Simulation summary

Mg3LuSc2 [P-3m1] by PET-OMAD-S (machine-learned potential) -> linear CTE α$_{avg}$ (300 K) 15.28 ppm/°C, Grüneisen γ(300 K) 1.272, C$_P$(T = 300 K) 144.00 J/(mol K), entropy at 298.15 K 212.40 J/(mol K)
zinc-blende ZnS by PET-OMAD-S (machine-learned potential) -> linear CTE α$_{avg}$ (300 K) 6.287 ppm/°C, Grüneisen γ(300 K) 0.736, C$_P$(T = 300 K) 45.22 J/(mol K), entropy at 298.15 K 58.80 J/(mol K) [experimental value: linear thermal expansion coefficient = 6.6 10⁻⁶/K (zinc blende, 298 K), Grüneisen parameter = -0.14 (zincblende, low-temperature limit, from thermal expansion), heat capacity = 46 J/(mol K) (298.15 K, evaluated table of thermochemical data), standard entropy = 57.7 J/(mol K) (cubic, 298 K)]